Computed values

r2SCAN meta-GGA predicts that MnRh2Ga4 intermetallic (space group P4/mmm) has a theoretical Eg of 0.00 eV.

G0W0 with spin-orbit coupling predicts that olivine-type Ca2SiSe4 has a theoretical Eg of 4.38 eV.

HSE06 hybrid DFT gives a random mixed crystal of CdSiP1.5As0.5 (space group I-42d) a theoretical Eg of 1.89 eV.

r2SCAN meta-GGA predicts that KC2PO4N4H6 (space group Fdd2) has a theoretical Eg of 5.93 eV.

HSE06 hybrid DFT gives the magnesium copper germanide MgCu2Ge (space group Cmcm) a theoretical Eg of 0.00 eV.

r2SCAN meta-GGA gives La3YCu4 intermetallic (space group P4/mmm) a theoretical Eg of 0.00 eV.

mTASK gives YInSe2 (space group R-3m) (on the lattice of ScInSe2) a theoretical Eg of 0.47 eV.

HISS predicts that ZrTiMo2Si4 (space group Pm) has a theoretical Eg of 0.00 eV.

HSE06 hybrid DFT predicts that the (10-10) surface of Y3Ag3Si2Ge (space group P-62m) (18.1 Å film) has a theoretical Eg of 0.00 eV.

HSEsol+SOC gives Ge1 Hf1 S1 (space group P4/nmm) a theoretical Eg of 0.00 eV.

N12 predicts that TiAu4Zn3 intermetallic (space group P4/mmm) has a theoretical Eg of 0.00 eV.

r²SCANh predicts that As1 C1 Cl1 (space group I4mm) (at 1.5 GPa) has a theoretical Eg of 3.26 eV.

HSE06 hybrid DFT gives SrSi4O9 (space group P-6c2) a theoretical Eg of 6.27 eV.

HSE06 hybrid DFT gives the cesium rubidium potassium hydride CsRb2KH4 (space group P4/mmm) a theoretical Eg of 3.16 eV.

HSE06 hybrid DFT gives the strontium scandium oxide Sr2Sc2O5 (space group P4/mmm) (-1% uniaxial strain along [100]) a theoretical Eg of 3.50 eV.

HSE06 hybrid DFT gives ordered Al0.6Ga0.4As (space group Imm2) a theoretical Eg of 2.08 eV.

HSE06 hybrid DFT predicts that Au2AlBSe4 (space group I-4) has a theoretical Eg of 1.31 eV.

HSE06 hybrid DFT gives Sb2 Sr2 Te3 (space group R-3m) (remark: without spin-orbit coupling) a theoretical Eg of 0.00 eV.

r2SCAN meta-GGA predicts that the holmium chromium sulfide Ho2CrS4 (space group Pca21) (remark: 4f levels left out) has a theoretical Eg of 0.31 eV.

HSE06+D3 gives the thallium lead telluride Tl2PbTe2 (space group R-3m) a theoretical Eg of 0.61 eV.

HSE06 hybrid DFT predicts that YRu3AlAs (space group P-6m2) has a theoretical Eg of 0.00 eV.

HSE06+D3 predicts that C6H9NO4S (space group P21/c) has a theoretical Eg of 4.88 eV.

MGGAC gives a (001) film of RhPt2 (about 12 Å thick, with Ir for the outermost Pt) a theoretical Eg of 0.00 eV.

BLYP gives the lanthanum scandium fluoride LaScF6 (space group Fm-3m) a theoretical Eg of 6.63 eV.

r²SCAN+rVV10 predicts that Cl1 Cu1 Hg1 P1 (space group I4/mmm) has a theoretical Eg of 0.00 eV.

HSE06 hybrid DFT predicts that FeRh3 (space group P63/mmc) (remark: not the ground state) has a theoretical Eg of 0.00 eV.

r2SCAN meta-GGA gives Mg5In3 intermetallic (space group Fmmm) a theoretical Eg of 0.00 eV.

r²SCAN+rVV10 gives Bi1 Ni2 O7 P1 (space group Cm) (on the lattice of Ni2VPO7) a theoretical Eg of 0.93 eV.

r²SCAN+U predicts that the nickel scandium oxide NiSc2O4 (space group P4122) has a theoretical Eg of 2.70 eV.

DFT (PBEsol) predicts that Ba2 Mn1 O8 P2 (space group C2/m) (+1.6% biaxial strain in the (001) plane) has a theoretical Eg of 0.75 eV.

r2SCAN meta-GGA gives ordered Mg0.6Zn0.4O (space group R-3m) a theoretical Eg of 3.64 eV.

HSE06 hybrid DFT gives BN (boron nitride) (space group P-6m2) (at 3 GPa) a theoretical Eg of 5.61 eV. In experiments on BN (P-6m2) at ambient pressure, the optical gap is 6.04 eV (deep-UV cryogenic micro-photoluminescence of the exciton).